Experimental results

[experimental] H10C5Cl2O2 (Cc, 76 atoms per cell, 140 K, diffraction): cell volume V = 768.6 Å³, or 10.11 Å³ per atom
[experimental] C14H14B2CuN2O8S4 (P-1, Z = 1, 298 K, diffraction): cell volume V = 512.8 Å³, or 11.39 Å³ per atom
[experimental] RbCl (NaCl structure, Fm-3m, 8 atoms per cell, x-ray diffraction): cell volume V = 283.7 Å³, or 35.47 Å³ per atom
[experimental] FeNi2S4 (violarite, inverse spinel, Fd-3m, Z = 8, 298 K, powder neutron diffraction): cell volume V = 841.8 Å³, or 15.03 Å³ per atom
[experimental] ErPt2 (Fd-3m, Z = 8, diffraction): cell volume V = 434.7 Å³, or 18.11 Å³ per atom
[experimental] BaAgBi (P63/mmc, Z = 2, powder XRD): cell volume V = 193.7 Å³, or 32.28 Å³ per atom
[experimental] Ti3Sn (Cmcm, Z = 4, 93 K, powder X-ray diffraction): cell volume V = 289.8 Å³, or 18.11 Å³ per atom
[experimental] HoPt3 (Pm-3m, Z = 1, diffraction): cell volume V = 67.12 Å³, or 16.78 Å³ per atom
[experimental] YbTi2Al20 (CeCr2Al20 type, Fd-3m, 184 atoms per cell, powder X-ray diffraction): cell volume V = 3166 Å³, or 17.21 Å³ per atom
[experimental] GaN (zincblende, F-43m, Z = 4, grown from Na-Ga melt): cell volume V = 91.24 Å³, or 11.41 Å³ per atom
[experimental] TiPtGe (Pnma, Z = 4, quoted from experiment): cell volume V = 185.2 Å³, or 15.43 Å³ per atom
[experimental] CuS (P63/mmc, 12 atoms per cell, 55 K, diffraction): cell volume V = 201.8 Å³, or 16.82 Å³ per atom